- RuPd7Pt4 (P-3m1): DFT-r2SCAN unsigned on-site spin magnetic moment (Pt, w/ SOC) 0.10 Bohr magnetons, total m_s (with SOC) 1.24 μB per formula unit
- tetragonal Ba3MgAg2 intermetallic (P4/mmm): DFT-r2SCAN barium 5p occupation number per atom 6.0, barycentre of the filled part of the Ba 5p band referenced to the Fermi energy -14.34 eV, silver 4d occupation number per atom 9.9, barycentre of the filled part of the Ag 4d band referenced to the Fermi energy -4.85 eV
- monoclinic La2Ir2Ni intermetallic (C2/m), neutral Ir monovacancy (V_Ir), 30-atom cell, chemical potentials of the pure elements: r2SCAN+SOC (remark: doubtful: it includes the strain energy of another functional's geometry) defect formation energy 1.90 eV
- tetragonal NbRhCoGa intermetallic (I-4m2), neutral antisite Co on the Nb sublattice (Co_Nb), 32-atom simulation cell: DFT-HSE06 electronic DOS in a window of about ±0.4 eV centered on the Fermi energy 0.207 states/eV per atom
- rhombohedral CeThN2 (cerium thorium nitride) (R-3m), spin polarization neglected: DFT-r2SCAN elastic shear modulus 87.5 GPa, E-modulus 223 GPa
- orthorhombic Ba2CoZnN2 (barium cobalt zinc nitride) (Pmmm): PET-OMat-S (machine-learned potential) bulk modulus B 71 GPa
- YNi2Al3 (P6/mmm): DFT-r2SCAN ε_1 at 633 nm -0.02, Im(ε) at 633 nm 13
- tetragonal CoGa3 intermetallic (P4_2/mnm): DFT-r2SCAN ΔH_f -0.18 eV atom⁻¹ [experimental value: formation enthalpy -118 kJ/mol (by high-temperature direct synthesis calorimetry)]